{"formula": "SiC", "sg": "P63mc, #186", "experiment": "SiC (6-layer polytype, P63mc): size of the birefringence 0.043 (at 589 nm, Thibault's sodium-light value); SiC (moissanite, P63mc): refractive index 2.69 (single crystal); SiC (α): electronic permittivity 6.7 (from n squared)", "xc": "r2SCAN", "ε∞": 6.61, "ionic permittivity": 3.32, "refractive index (RI)": 2.57, "Δn": 0.041, "R (below Eg)": 0.194, "electronic polarizability volume [Å³ per formula unit]": 3.21}
{"formula": "Gd6CoCl10", "sg": "P-1", "xc": "r²SCAN+rVV10 and HSE06", "ε∞": 4.90, "ionic permittivity": 3.70, "refractive index (RI)": 2.21, "Δn": 0.275, "R (below Eg)": 0.143, "electronic polarizability volume [Å³ per formula unit]": 63.1}
{"formula": "Cs2KMn(CN)6", "sg": "P21/c, #14", "xc": "HSE06", "ε∞": 2.31, "refractive index (RI)": 1.52, "Δn": 0.018, "R (below Eg)": 0.043, "electronic polarizability volume [Å³ per formula unit]": 25.7}
{"formula": "RuSbS", "sg": "P21/c", "xc": "r2SCAN", "ε∞": 18.3, "ionic permittivity": 8.49, "refractive index (RI)": 4.28, "Δn": 0.154, "R (below Eg)": 0.386, "electronic polarizability volume [Å³ per formula unit]": 11.3}
{"formula": "K2SrTa2O7", "sg": "I4/mmm", "xc": "HSE06", "ε∞": 3.61, "refractive index (RI)": 1.90, "Δn": 0.083, "R (below Eg)": 0.096, "electronic polarizability volume [Å³ per formula unit]": 19.1}
{"formula": "K2CoCr4O14·2H2O", "sg": "P-1", "xc": "r²SCAN+U and HSE06", "ε∞": 3.00, "ionic permittivity": 3.27, "refractive index (RI)": 1.73, "Δn": 0.190, "R (below Eg)": 0.072, "electronic polarizability volume [Å³ per formula unit]": 34.6}
{"formula": "brannerite-type ZnV2O6", "xc": "r2SCAN", "ε∞": 5.31, "ionic permittivity": 13.6, "refractive index (RI)": 2.30, "Δn": 0.269, "R (below Eg)": 0.156, "electronic polarizability volume [Å³ per formula unit]": 14.1}
{"formula": "KV(SO4)2", "sg": "R-3, #148", "xc": "HSE06", "ε∞": 2.70, "refractive index (RI)": 1.64, "Δn": 0.059, "R (below Eg)": 0.059, "electronic polarizability volume [Å³ per formula unit]": 13.6}
{"formula": "Li2TiGeO5", "sg": "P4/nmm", "xc": "r²SCAN+D3", "ε∞": 3.52}
{"formula": "fluorite CaF2", "experiment": "electronic permittivity 2.06 (fluorite, at optical frequencies), refractive index 1.434 (fluorspar, at 589 nm); CaF2 (Fm-3m): size of the birefringence 0.0025 (evaporated film, from columnar microstructure, optic axis normal to film)", "xc": "HSE06", "ε∞": 2.12, "refractive index (RI)": 1.45, "Δn": 0.000, "R (below Eg)": 0.034, "electronic polarizability volume [Å³ per formula unit]": 2.60}
{"formula": "LiBa2GaS4", "sg": "P21/m, #11", "xc": "r²SCAN and r²SCAN+rVV10", "ε∞": 4.68, "refractive index (RI)": 2.16, "Δn": 0.029, "R (below Eg)": 0.135, "electronic polarizability volume [Å³ per formula unit]": 26.0, "highest polar LO phonon frequency [1/cm]": 448}
{"formula": "pseudobrookite Fe2TiO5", "experiment": "refractive index 2.39 (pseudobrookite, at 589 nm)", "xc": "HSE06", "ε∞": 5.16, "refractive index (RI)": 2.27, "Δn": 0.044, "R (below Eg)": 0.151, "electronic polarizability volume [Å³ per formula unit]": 12.7}
{"formula": "double perovskite Sr2LuBiO6", "xc": "r2SCAN", "ε∞": 4.38, "ionic permittivity": 14.0, "refractive index (RI)": 2.09, "Δn": 0.013, "R (below Eg)": 0.125, "electronic polarizability volume [Å³ per formula unit]": 18.3}
{"formula": "NaScP2S6", "sg": "Fdd2, #43", "xc": "r2SCAN", "ε∞": 4.24, "ionic permittivity": 2.86, "refractive index (RI)": 2.06, "Δn": 0.298, "R (below Eg)": 0.120, "electronic polarizability volume [Å³ per formula unit]": 31.4}
{"formula": "Cu2HgGeTe2S2", "sg": "Fmm2, #42", "xc": "HSE06", "ε∞": 10.1, "refractive index (RI)": 3.18, "Δn": 0.344, "R (below Eg)": 0.271, "electronic polarizability volume [Å³ per formula unit]": 34.7}
{"formula": "AuCrGeSe3", "sg": "Cmcm, #63", "xc": "r²SCAN and PBEsol+U", "ε∞": 23.9, "ionic permittivity": 20.5, "refractive index (RI)": 4.89, "Δn": 1.147, "R (below Eg)": 0.436, "electronic polarizability volume [Å³ per formula unit]": 27.3}
{"formula": "MnPS3", "sg": "C2/m, #12", "xc": "HSE06", "ε∞": 5.45, "refractive index (RI)": 2.33, "Δn": 0.452, "R (below Eg)": 0.160, "electronic polarizability volume [Å³ per formula unit]": 14.6}
{"formula": "CoGeTeO6", "sg": "P-31c, #163", "xc": "r²SCAN+U and HSE06", "ε∞": 3.81, "ionic permittivity": 6.37, "refractive index (RI)": 1.95, "Δn": 0.144, "R (below Eg)": 0.104, "electronic polarizability volume [Å³ per formula unit]": 11.2}
{"formula": "NiTiTeO6", "sg": "P-31c, #163", "xc": "HSE06", "ε∞": 4.48, "refractive index (RI)": 2.12, "Δn": 0.275, "R (below Eg)": 0.128, "electronic polarizability volume [Å³ per formula unit]": 12.6}
{"formula": "YSbO4", "sg": "P-1, #2", "xc": "HSE06", "ε∞": 3.83, "refractive index (RI)": 1.96, "Δn": 0.049, "R (below Eg)": 0.105, "electronic polarizability volume [Å³ per formula unit]": 8.69}
{"formula": "EuWO4", "sg": "I41/a, #88", "experiment": "electronic permittivity 3.24 (scheelite type)", "xc": "B3LYP", "ε∞": 3.76}
{"formula": "WO3", "sg": "Im-3, #204", "experiment": "WO3 (P21/c): electronic permittivity 5 (300 K), refractive index 2.3, size of the birefringence 0.42 (single crystal, 298 K, maximum birefringence, modified Chaulnes method)", "xc": "HSE06", "ε∞": 6.97, "refractive index (RI)": 2.64, "Δn": 0.000, "R (below Eg)": 0.203, "electronic polarizability volume [Å³ per formula unit]": 8.30}
{"formula": "Rb3Ba2W2O8(AsO4)", "sg": "P21/m, #11", "xc": "r²SCAN0", "ε∞": 2.47, "lowest optical phonon frequency ω_opt(Γ) [1/cm]": -53, "top of the phonon spectrum at Γ with the LO–TO correction applied [1/cm]": 991}
{"formula": "SrO3", "sg": "Aea2, #41", "xc": "HSE06", "ε∞": 2.70, "refractive index (RI)": 1.64, "Δn": 0.072, "R (below Eg)": 0.059, "electronic polarizability volume [Å³ per formula unit]": 4.92}